DFT results

Within PBEsol, Pt is found to have an elastic stiffness constant C$_{44}$ of 74.83 GPa, a Drude plasma energy ħω_p averaged over directions of 8.898 eV, a mean ρ$_0$ × λ over crystal directions of 3.444 10⁻¹⁶ Ω m², a Poisson's ratio (Voigt–Reuss–Hill average) of 0.396, a longitudinal wave velocity of the polycrystalline aggregate of 4.171 km s⁻¹ and a transverse acoustic velocity v$_T$ in polycrystalline form of 1.735 km s⁻¹. In experiments on it, the C44 is 76.5 GPa (single crystal, 300 K), the plasma energy is 5.1 eV, the Poisson's ratio is 0.39, the longitudinal speed of sound is 4080 m/s (fcc, 293 K) and the transverse speed of sound is 1690 m/s (fcc). Na$_3$PS$_4$ (space group I$\bar{4}$2m, No. 121) was studied in r2SCAN+rVV10, where its magnetic moment per atom equals 0.0 μB per atom. Zr$_2$VO$_5$(PO$_4$) (space group C2/m, No. 12) was studied in r2SCAN, where its electronic contribution to the dielectric constant equals 3.80, its frequency of the lowest-lying optical mode equals -58 cm⁻¹, its highest phonon frequency at Γ with the non-analytical term correction equals 1196 cm⁻¹, its largest principal refractive index equals 2.03 and its largest principal component of the Born dynamical charge on zirconium equals 7.54 e. Within r2SCAN+rVV10, RbBeAs (space group P6$_3$/mmc, No. 194) is found to have a density of 3.89 g cm⁻³ and a cohesion energy of 3.09 eV/atom. Within r2SCAN, ordered PtHg$_{0.5}$Zn$_{0.5}$ (space group Pmmm, No. 47) is found to have a magnetic moment per atom of 0.0 μB per atom. PbInSbSe3 (space group P3m1) was studied in r2SCAN+rVV10, where its formation energy equals -0.4 eV/atom. Within PBEsol, Pd$_3$Lu (space group Pm$\bar{3}$m, No. 221) is found to have a volume of 16 Å³/atom. As measured, it has a volume of 16.35 Å³/atom (diffraction). Within r2SCAN, harmonic, KCuF$_3$ (space group P4/mbm, No. 127) is found to have an upper-to-lower edge frequency ratio of the lowest phonon band gap (r2SCAN, 1 if no gap) of 1, a maximum phonon frequency (r2SCAN) of 517 cm⁻¹ and a r2SCAN frequency of the lowest optical mode at Γ (negative values denote imaginary frequencies) of 84 cm⁻¹. Within r2SCAN+U, NaNiBO$_3$ (space group P2$_1$3, No. 198) is found to have a maximum magnetic moment on an individual atom of 1.68 μ_B, a magnetization of 0.00 T and an energy by which FM order is favored over the best competing order of -46 meV per magnetic atom. cadmoindite (CdIn$_2$S$_4$) was studied in HSE06, where its calculated E$_g$ equals 2.3 eV. Experiment gives it a band gap of 2.35 eV (single crystal, room-temperature optical absorption). L12 Pt$_3$Zn was studied in PET-OMAD-S (machine-learned potential), where its bulk modulus K equals 214 GPa. Within r2SCAN, SrHgSn$_2$O$_6$ (space group Pmn2$_1$, No. 31) is found to have a bulk modulus K of 170 GPa. MgGa$_2$ (space group Cmcm, No. 63) was studied in PBEsol with the coupling to phonons, where its γ equals 5.11 mJ/(mol K²). LiZnPS4 (space group I-4) was studied in r2SCAN, where its volume equals 21 Å³/atom. Experimentally, it has a volume of 20.96 Å³/atom (diffraction). Li$_2$ZrN$_2$ (space group P$\bar{3}$m1, No. 164) (-1% uniaxial strain along [11-20]) was studied in PBEsol, where its lowest Γ-point phonon frequency excluding acoustic modes (imaginary reported as negative) equals 210.7 cm⁻¹, its Tr(κ$_L$)/3 at room temperature equals 14.42 W/(m K), its phonon thermal conductivity κ$_{ph}$ in the plane normal to c at room temperature equals 17.83 W/(m K), its lattice thermal conductivity κ$_L$ along c at room temperature equals 7.597 W/(m K) and its mean κ$_{lat}$ of the monoisotopic crystal at room temperature equals 14.82 W/(m K). A two-dimensional crystal of Sn$_3$ZnO$_4$ (space group Pmm2, No. 25) (2 layers) was studied in LDA, where its energy of cleavage equals 0.4 J/m².